Calculated properties

Crystal	Symmetry	Case	Functional	Remark	Result	lab value
Hf2V2C3(001) slab	C2/m	14.9 Å thick film	r2SCAN	-	magnetic moment per atom 0.16 μ_B/atom	-
CsRbGeS3	C2/m	-	r2SCAN+rVV10	-	bulk elastic modulus 19 GPa	-
KTaSi2O7	P4bm	-	r2SCAN	-	average volume per atom 14.0 Å3/atom	-
Ba2CaPt2	Immm	-	r2SCAN	elastically unstable	single-crystal elastic constant C11 70.4 GPa; single-crystal elastic constant C12 37.8 GPa; single-crystal elastic constant C13 28.4 GPa; single-crystal elastic constant C22 74.9 GPa; single-crystal elastic constant C23 11.5 GPa; single-crystal elastic constant C33 37.6 GPa	-
Al2SiSe	I-42d	temperature: 600 K	r2SCAN	-	a-axis lattice thermal conductivity 8.3 W m-1 K-1; phonon thermal conductivity along b 8.3 W m-1 K-1; LTC along the c-axis 7.9 W m-1 K-1	-
GeSc2Te4	R3m	-	r2SCAN+rVV10	-	lowest zone-center optical phonon frequency (negative if imaginary) 29.26 cm⁻¹	-
Eu3Pd4P4	Pmmm	-	r2SCAN	-	DOS at the Fermi level 0.74 per eV per atom	-
Ca2Ag3Al4Sn	P-4m2	-	r2SCAN	-	ε_2 at 3 eV excluding the intraband (Drude) term 14; ε_2 at 5 eV excluding the intraband (Drude) term 4.7	-
chalcopyrite-type silver iron sulfide	-	-	r2SCAN	-	magnetic moment per atom 0.00 μ_B/atom	-
Cu3Au-type ScPt3(100) slab	-	terminated by half a plane of Pt over ScPt	r2SCAN	-	azimuthally averaged tensile surface stress 1.2 N/m	-
CePaN2Te	I4mm	-	r2SCAN	-	first-neighbor distance r(Pa–N) 2.21 Å; first-neighbor distance r(Ce–N) 2.40 Å; first-neighbor distance r(Pa–Te) 3.51 Å	-
Fe3Al2Si4(100) slab	Cmcm	terminated by Fe3Al2Si4 over Fe3Al2Si4	r2SCAN	-	vacuum work function 4.90 eV	-
TaCo2Ir	P4/mmm	-	r2SCAN	-	single-crystal elastic constant C11 386 GPa; single-crystal elastic constant C12 261 GPa; single-crystal elastic constant C13 188 GPa; single-crystal elastic constant C33 333 GPa; single-crystal elastic constant C44 193 GPa; single-crystal elastic constant C66 184 GPa	-
Sc2CuGa2	C2/m	-	r2SCAN	-	real dielectric function ε_1(633 nm) -2.8; imaginary relative permittivity (2nk) at 633 nm 13	-
ordered Mg0.2Zn0.8O	I-4	bands: hse06, direction: fastest, kelvin: 600, field: 100, length: 50	ensemble Monte Carlo (on r2SCAN's valleys corrected by HSE06)	-	peak electron drift velocity at 600 K 2.21 10⁷ cm/s; electric field to reach 90% of the maximum electron drift velocity at 600 K 300 kV/cm; electron drift velocity v_d (E = 100 kV/cm, T = 600 K) 0.78 10⁷ cm/s; ensemble-averaged electron energy at a field of 100 kV/cm and a lattice temperature of 600 K 0.095 eV; transient electron drift velocity averaged over the initial 50 nm at 100 kV/cm and 600 K 0.74 10⁷ cm/s; μ_e along the field (Monte Carlo, 600 K) 92 cm²/Vs	-
La3GeP	Pmmn	-	r2SCAN+rVV10	-	5d-projected local density of states at the Fermi level per eV per lanthanum atom 0.77; 4f-projected local density of states at the Fermi level per eV per lanthanum atom 0.071; 4s-projected local density of states at the Fermi level per eV per germanium atom 0.010; 4p-projected local density of states at the Fermi level per eV per germanium atom 0.17; 3p-projected local density of states at the Fermi level per eV per phosphorus atom 0.098	-
ordered La2BiTe0.5Se0.5	P2/m	-	r2SCAN+rVV10	-	DOS at the Fermi level 0.45 per eV per atom	-
Sr2NiH5	I4mm	-	r2SCAN	-	principal component of the electric field gradient at the strontium site -3.21 ×10²¹ V/m²; strontium electric field gradient (EFG) asymmetry parameter 0.26; abs(C_Q) for Sr 23.7 MHz; highest-frequency Sr NQR line 3.93 MHz; principal component of the electric field gradient at the nickel site -6.09 ×10²¹ V/m²; nickel electric field gradient (EFG) asymmetry parameter 0.02	-
EuCu3Mn4O12	Im-3	-	r2SCAN+U	-	first-neighbor distance r(Mn–O) 1.92 Å; first-neighbor distance r(Cu–O) 1.96 Å; first-neighbor distance r(Eu–O) 2.55 Å	-
Y2FeRh4B4	Fmmm	-	r2SCAN	-	bulk elastic modulus 198 GPa	-
Ba4AsBr3	Cmmm	-	r2SCAN+rVV10	-	average volume per atom 36.1 Å3/atom	-
HfTiMoCo	F-43m	-	PBEsol	-	average DOS within approximately ±0.2 eV of the Fermi level 0.944 states/eV per atom; mean Fermi velocity ⟨v_F⟩ 2.947 10⁵ m/s; shear modulus (VRH average) 77.54 GPa; Young's modulus (Voigt–Reuss–Hill average) 203.4 GPa; C11 321.9 GPa; C12 108.7 GPa	-
B2 HfRh	-	-	AM05	-	average volume per atom 16.8 Å3/atom	volume = 16.80 Å³/atom (diffraction)
Cs2CdHfS4	Fddd	-	r2SCAN+rVV10	-	principal component of the electric field gradient at the cesium site 4.65 ×10²¹ V/m²; cesium electric field gradient (EFG) asymmetry parameter 0.25; abs(C_Q) for Cs 0.386 MHz; highest-frequency Cs NQR line 0.082 MHz; principal component of the electric field gradient at the cadmium site -7.37 ×10²¹ V/m²; cadmium electric field gradient (EFG) asymmetry parameter 0.10	-